Ta2VMoC2 [P3m1, #156]
functional: r2SCAN meta-GGA
B_0: 262 GPa

CaCd2P2 [P-3m1, #164], -1.2% biaxial strain in the (0001) plane
functional: PBE+D4
mean atomic volume: 22 Å³/atom
lab value: unstrained CaCd2P2 (P-3m1): volume 22.28 Å³/atom (diffraction)

L12 AuPd3 [Pm-3m, #221]
functional: PET-OMAD-S (machine-learned potential)
B_0: 173 GPa

BaSnO2 [C2/c]
functional: r2SCAN meta-GGA
ρ: 6.23 g/cm3
formation energy with respect to competing phases: 148 meV per atom
cohesion energy: 4.88 eV atom⁻¹

pyrite-type RuSe2
functional: DFT (PBE)
E_form: -0.4 eV atom⁻¹
lab value: formation enthalpy -175.3 kJ/mol, or -0.60562 eV/atom (298 K)

Sm6PdCd2 [P-62m, #189]
functional: r2SCAN meta-GGA
E_form: -0.3 eV atom⁻¹

β-ZrI2
functional: rev-vdW-DF2
E_form: -0.9 eV atom⁻¹
lab value: ZrI2 (phase not stated): formation enthalpy -62 kcal/mol (298 K)

Rb2TlInS4 [C222, #21]
functional: r2SCAN+rVV10
total magnetic moment per atom: 0.0 μ_B/atom

Na [C2/m, #12]
functional: DFT (PBEsol)
ρ: 1.050 g/cm3
⟨d_NN⟩: 3.683 Å
lattice constant a: 6.357 Å
length of lattice vector b: 3.722 Å
lattice constant c: 9.409 Å
angle β between the conventional lattice vectors a and c: 101.5 °
lab value: Na (Im-3m): density 0.97 g/cm³ (at STP)

VWN2 [Pmm2, #25], +2.4% biaxial strain in the (001) plane, other dimensions held
functional: SevenNet-l3i5 (machine-learned potential)
E_strain: 27.31 meV per atom
mean in-plane normal stress in the tension-positive convention: 17.05 GPa

SiS4 [I41/amd, #141]
functional: r2SCAN+rVV10
formation energy with respect to competing phases: 173 meV per atom

La3Po4 [I-43d, #220]
functional: r2SCAN+rVV10
E_form: -1.5 eV atom⁻¹